| formula | space group | case | functional | remark | result | experimental value |
|---|---|---|---|---|---|---|
| ilmenite-type sodium niobate | R-3 | - | r²SCAN | - | formation energy per atom -2.74 eV/atom | NaNbO3 (Pbcm): formation enthalpy = -1315.9 kJ/mol (298 K) |
| Pt5Al2B | Cmmm | - | PBE | - | magnetization M 0.00 μB per atom | - |
| LiBaCl3 | Cmcm | - | HSE06 | - | calculated smallest direct gap 6.29 eV | - |
| CaIr2 | Fd-3m | on the lattice of SrIr2 | PBEsol | - | average distance from each atom to its closest neighbor 2.859 Å; ⟨d⟩ from the Ca site to its 16 NNs 3.206 Å | - |
| tetragonal ordered Rb₀.₅Na₀.₅Bi | P4/mmm | - | r2SCAN+rVV10 | - | smallest eigenvalue of the plasma frequency tensor 1.60 eV; solar absorptance α_s (flat surface) 30 %; localized surface plasmon resonance quality factor −ε_1/ε_2 at 555 nm 5.52; reflectance at 555 nm 71 %; difference in reflectivity between polarization directions at a wavelength of 555 nm 73 points | - |
| Sr2AuAs | Fm-3m | - | r²SCAN | - | magnetization M 0.00 μB per atom | - |
| SrGaSnH | P3m1 | - | PBEsol | - | calculated density 5.407 g cm⁻³; average distance from each atom to its closest neighbor 2.173 Å; lattice parameter a 4.426 Å; length of lattice vector c 5.016 Å; ⟨d⟩ from the Sr site to its 3 NNs 2.571 Å | a = 4.483, c = 5.191 Å (diffraction) |
| CaRhIn | Pnma | - | r²SCAN | - | calculated density 6.54 g cm⁻³; signed distance to the hull of all other phases (positive above) -13 meV/atom; E_coh per atom 3.92 eV/atom; density of states at the Fermi level 0.51 per eV per atom | - |
| thortveitite-type yttrium disilicate | - | - | PET-OMAD-S (machine-learned potential) | - | modulus of rigidity (Hill average) 59.31 GPa; Young's modulus (Voigt–Reuss–Hill average) 156.0 GPa; Poisson's ratio (Hill) 0.315; polycrystalline P-wave velocity 7.380 km s⁻¹; transverse elastic wave velocity in the polycrystal 3.835 km s⁻¹; Debye temperature from elastic constants 544.1 K | shear modulus = 65 GPa, Young's modulus = 170 GPa, Poisson's ratio = 0.32 |
| tetragonal Cs₂RbBr₃ | P4/mmm | - | r2SCAN+rVV10 | - | cell volume per atom 37.1 Å^3/atom | - |
| RbBi2Br7 | P-1 | - | r2SCAN+rVV10 | - | calculated density 5.05 g cm⁻³; signed distance to the hull of all other phases (positive above) 6 meV/atom; E_coh per atom 2.70 eV/atom | - |
| zincblende Si₀.₅Ge₀.₅ | - | at 0.5 GPa | PBEsol | without LO-TO splitting | highest Γ-point phonon frequency 412 cm⁻¹ | Si0.5Ge0.5 (diamond-type random alloy, Fd-3m): highest zone-centre phonon = 490 cm⁻¹ (film, 300 K, Raman scattering) |
| cubic RaAu | Pm-3m | - | r²SCAN | - | width of the transparency window above the lowest plasmon 0.00 eV; bandwidth of hyperbolic dispersion 0.00 eV; chroma in the L*a*b* color space 53; CIE L* 77; CIE a* -7; yellowness (b*) 52 | - |
| hexagonal barium nonahydridorhenate | P6₃/mmc | - | r²SCAN | - | calculated density 4.88 g cm⁻³; signed distance to the hull of all other phases (positive above) -118 meV/atom; E_coh per atom 3.13 eV/atom | density = 4.86 g/cm³ |
| orthorhombic LaBi₃S₆ | Pmn2₁ | - | r2SCAN+rVV10 | - | formation energy per atom -0.97 eV/atom | - |
| orthorhombic KNa₂AuO₂ | Pnnm | - | HSE06 | - | calculated smallest direct gap 3.71 eV | - |
| Li2FeAlO4 | Pmn21 | - | r²SCAN | - | magnetization M 0.00 μB per atom | - |
| monoclinic silica | P2₁ | - | PBE | - | cell volume per atom 15.7 Å^3/atom | SiO2 (P3221): volume = 12.55 Å³/atom (diffraction) |
| trigonal ZrSeS | P3m1 | - | r²SCAN | - | electron effective mass for density of states calculations 2.22 m₀; electron effective mass in the lightest direction 0.53 m₀; electron effective mass in the heaviest direction 2.26 m₀; splitting between the lowest and next conduction bands at the conduction band minimum 2.16 eV; density of states effective mass of holes m_dh 1.20 m₀; m_h* along the lightest direction 0.28 m₀ | - |
| orthorhombic U₂MnSi₃ | Pmm2 | - | r²SCAN | - | magnetization M 0.45 μB per atom | - |
| orthorhombic Na₂AuCuO₄ | Amm2 | - | LDA+U | - | lowest Γ-point phonon frequency excluding acoustic modes (imaginary reported as negative) 76.82 cm⁻¹ | - |
| KNa2TlBr4 | Imma | - | r²SCAN | - | formation energy per atom -1.61 eV/atom | - |
| ReCoOsIr5 | P4/nmm | - | r²SCAN | - | G-modulus 210 GPa; E 525 GPa | - |
| rocksalt barium telluride | - | - | revPBE | - | cell volume per atom 45.4 Å^3/atom | volume = 42.62 Å³/atom (diffraction) |